Calculated properties

formula & symmetry & case & experiment & functional & computed band gap [eV] \\
\hline
hexagonal YScO3 & P63/mmc, hexagonal & - & YScO3 (phase not stated): band gap = 5.8 eV (film, co-sputtered on Ge) & DSH & 6.47 \\
rhombohedral MgGeN2 & R-3m, rhombohedral & - & MgGeN2 (Pna21): band gap = 4.28 eV (film, optical transmittance) & HSE06 hybrid DFT & 1.33 \\
PtCoO2 & R-3m & +3% shear strain between [1-100] and [11-20] & unstrained PtCoO2 (delafossite 3R, R-3m): band gap = 0 eV (metallic, no gap) & rev-vdW-DF2 & 0.00 \\
monoclinic In3TeS2 & C2/m, monoclinic & - & - & DD-r2SCANH & 1.85 \\
rhombohedral Rb2InBiCl6 & R3, rhombohedral & - & - & HSE06 hybrid DFT & 2.98 \\
orthorhombic NbV2Si & Ama2, orthorhombic & -0.5% biaxial strain in the (100) plane & - & r2SCAN+SOC & 0.00 \\
orthorhombic MgCdZnTe3 & Imm2, orthorhombic & (010) slab, 4.5 Å film & - & HISS & 3.29 \\
monoclinic Cd2HgZnSe4 & Cm, monoclinic & -0.8% biaxial strain in the (001) plane & - & HSE06 hybrid DFT & 1.10 \\
trigonal SrPa2O6 & P-3m1, trigonal & - & - & HSE06 hybrid DFT & 4.89 \\
tetragonal ZrTiAs & I4/mmm, tetragonal & (100) slab, 7.5 Å film & - & HISS & 0.00 \\
triclinic RbCu2MnCl8 & P-1, triclinic & - & - & HSE06 hybrid DFT & 1.65 \\
tetragonal WCrIr6 & P4/mmm, tetragonal & - & - & r2SCAN meta-GGA & 0.00 \\